Calculated properties

Electrons in BaSr(O2)2 (space group C2/m) was studied in r²SCAN with spin–orbit coupling, where its 300 K Seebeck coefficient when doped to 1e+18 carriers per cubic centimeter equals -634 uV/K, its 300 K Seebeck coefficient when doped to 1e+19 carriers per cubic centimeter equals -436 uV/K, its 300 K Seebeck coefficient when doped to 1e+20 carriers per cubic centimeter equals -246 uV/K and its 300 K Seebeck coefficient when doped to 1e+21 carriers per cubic centimeter equals -87 uV/K. Ga4GeS4 (space group #205) was studied in r²SCAN, where its average Bader volume per Ga atom equals 14.7 Å³, its average Bader volume per Ge atom equals 25.2 Å³ and its average Bader volume per S atom equals 26.8 Å³. CrTi3S6 (space group R-3) was studied in r²SCAN, where its C11 equals 159 GPa, its C12 equals 32.9 GPa, its C13 equals 27.6 GPa, its C33 equals 101 GPa, its C44 equals 51.6 GPa and its C14 equals -1.1 GPa. Substitutional fluorine on the oxygen site adjacent to the hydrogen interstitial in wurtzite ZnO was studied in HSE (remark: F_O–H_i(+2) is lower with its parts further apart; shallow levels aren't counted), where its maximum stable defect charge q equals 2 e. Ba2La2MgTi3O12 (space group #166) was studied in HSE, where its computed band-gap energy equals 3.93 eV. The (001) surface of cobalt vanadium selenide CoV2Se4 (space group #12) (terminated by Se over a half-occupied layer of Co and V) was studied in r²SCAN, where its mean of the two principal surface stresses (tension positive) equals 1.2 N/m. La2Te4SeS (space group Amm2) (at 300 K) was studied in r²SCAN+rVV10 (remark: metallic, and in good metals electrons carry most of the heat; the lattice part leaves out scattering by electrons, so may be too high), where its intragrain lattice thermal conductivity along a for a grain size of 100 nm equals 4.2 W m⁻¹ K⁻¹, its κL ∥ b (within one 100 nm grain) equals 3.8 W m⁻¹ K⁻¹ and its c-axis lattice thermal conductivity of a single 100 nm grain equals 0.35 W m⁻¹ K⁻¹. TiMn2 (space group P63/mmc) was studied in r²SCAN+DMFT at 600 K with a fixed double counting, paramagnetic, with an assumed rate for phonons (remark: with mostly assumed scattering), where its DMFT resistivity at 600 K equals 83 uOhm cm and its thermopower S (DMFT, PM phase, 600 K) equals 0.0 uV/K. Within r²SCAN, Ag2CdSiSeS3 (space group #8) is found to have a largest squared electromechanical coupling factor for thickness-shear vibration of 5.9 %, a maximum effective transverse piezoelectric coefficient e31,f of 0.39 C/m² and a (e31,f²/ε)_max of 1.8 GPa. Within HSE, substitutional zirconium on the praseodymium site in orthorhombic perovskite PrInO3 (remark: further charges may be stable; 4f levels left out) is found to have a trap level Et − Ev (-/+) of 4.17 eV and a trap depth Ec − Et (-/+) of 0.04 eV. Mn3Ni intermetallic (space group #225) was studied in r²SCAN, where its C11 equals 130 GPa, its C12 equals 101 GPa and its C44 equals 102 GPa. the calcium bismuth oxide Ca2Bi2O5 (space group #2) was studied in r²SCAN shifted to the HSE06 gap, where its E_onset (direct absorption, α = 1/μm) equals 3.88 eV, its computed onset energy in excess of the band gap Eg equals 0.13 eV, its E_onset (direct absorption, α = 10/μm) equals 4.25 eV, its 589 nm absorption coefficient due to k-conserving transitions equals 0.00 per μm and its ideal solar cell efficiency for a 0.5 μm thick absorber with direct absorption only equals 0.1 %. C18H13Br (space group #2) was studied in r²SCAN+rVV10, where its Br-site Vzz equals 73.8 ×10²¹ V/m², its Br quadrupolar asymmetry parameter ηQ equals 0.07, its absolute value of the nuclear quadrupole coupling constant of bromine equals 551 MHz and its highest nuclear quadrupole resonance frequency of bromine equals 276 MHz. Pd2GeO6 (space group #12) was studied in r²SCAN with spin–orbit coupling, where its intrinsic Seebeck coefficient at 900 K equals -530 uV/K. Within mBJ, CaMg3Ge8O20 (space group #6) is found to have a median optical transition energy E_med of 12.72 eV. Within r²SCAN, the (111) surface of GdMg3 intermetallic (space group #225) (terminated by Mg over Mg and Mg) is found to have a work function Φ of 3.24 eV. Measurements on Si3N4 (Fd-3m) find a band gap of 4.85 eV (powder, soft X-ray emission and absorption). Within AK13, beta-Si3N4 (space group #176) is found to have a computed direct gap Eg,dir of 5.726 eV. Within r²SCAN+rVV10 shifted to the HSE06 gap, Cu2IBr3 (space group #6) is found to have a computed onset energy in excess of the band gap Eg of 0.01 eV, an E_onset (direct absorption, α = 10/μm) of 1.79 eV and an ideal solar cell efficiency for a 0.5 μm thick absorber with direct absorption only of 32.2 %. Within r²SCAN shifted to the HSE06 gap, Sr3Ca2Si2N6 (space group #15) is found to have a refractive index in the long-wavelength limit of 2.15, an ion-clamped dielectric constant of 4.63, a n(589 nm) of 2.24, a long-wavelength birefringence of 0.042, a Δn at 589 nm of 0.062 and a constringence of 17. Within r²SCAN+U+rVV10, (NH4)2V3O8 (space group P4bm) is found to have a magnetic Curie temperature of 1.9 K, a T_MFA of 3.7 K, a Weiss temperature θW of 3.7 K, a spin wave (SW) bandwidth WSW of 3.7 meV, a Dsw of 4.5 meV Å² and a magnetic exchange stiffness (Aex) of 0.01 pJ/m. Within Boltzmann equation in r²SCAN, the barium manganese telluride Ba2MnTe3 (space group #62) is found to have a ratio of coherence conductivity κc to total lattice thermal conductivity κL at 300 K (BTE with the r2SCAN functional) of 11.32 % and an average phonon linewidth-to-frequency ratio at 300 K from the Boltzmann transport equation with r2SCAN of 1.53 %. Within HSE, Li2Se2O7 (space group #2) is found to have a computed band-gap energy of 5.56 eV. Y2Ag2Ga3 (space group C2/m) was studied in r²SCAN, where its formation enthalpy equals -0.49 eV atom⁻¹. Hf2InN (space group R-3m) was studied in GGA-PBEsol, where its density of states N(E) averaged over approximately EF ± 0.4 eV equals 0.364 states/eV per atom. Within r²SCAN with HSE06 band edges, Hf3Ge2 in contact with β-Ga2O3(001) (remark: this method failed its lab check) is found to have an Ec − EF at the interface of 0.11 eV and an EF − Ev at the interface of 4.08 eV. Within r²SCAN, the strontium magnesium tungsten nitride SrMg2WN4 (space group #31) is found to have an average on-site harmonic force constant for strontium of 132 N/m, an average on-site harmonic force constant for magnesium of 151 N/m, an average on-site harmonic force constant for tungsten of 807 N/m and an average on-site harmonic force constant for nitrogen of 267 N/m. C7H7KO6S (space group #2) was studied in r²SCAN+rVV10, where its electron effective mass me* at 9° from a equals 3.7 m_0, its electron effective mass m* along a direction tilted 19° from the reciprocal axis b* equals 12 m_0 and its effective mass of electrons at an angle of 12° to the normal of the ab plane equals 20 m_0. NbRh2Zn intermetallic (space group #139) was studied in GGA-PBEsol, where its bulk modulus B0 equals 233 GPa. Rb2HfW3O12 (space group R-3m) was studied in r²SCAN, where its Rb-site Vzz equals -0.076 ×10²¹ V/m², its Rb quadrupolar asymmetry parameter ηQ equals 0.00, its absolute value of the nuclear quadrupole coupling constant of rubidium equals 0.244 MHz, its highest nuclear quadrupole resonance frequency of rubidium equals 0.122 MHz, its Hf-site Vzz equals -3.59 ×10²¹ V/m² and its Hf quadrupolar asymmetry parameter ηQ equals 0.00. La2Pt2In intermetallic (space group #127) was studied in SCAN, where its density of states N(E) averaged over approximately EF ± 0.4 eV equals 0.602 states/eV per atom. A neutral vacant tellurium site in copper indium aluminum telluride Cu2InAlTe4 (space group #121) (under tellurium-rich conditions) was studied in r²SCAN+rVV10, where its formation energy without structural relaxation equals 3.86 eV and its change in net magnetisation equals 0.0 μ_B. The (11-21) surface of CaPdPb intermetallic (space group #189) (terminated by a half-occupied layer of Pd over 2 Pd and, on the other side, terminated by a half-occupied layer of Pd over Pb) was studied in r²SCAN, where its average surface energy equals 0.80 J/m2 and its mean tensile surface stress averaged over in-plane directions equals 0.9 N/m.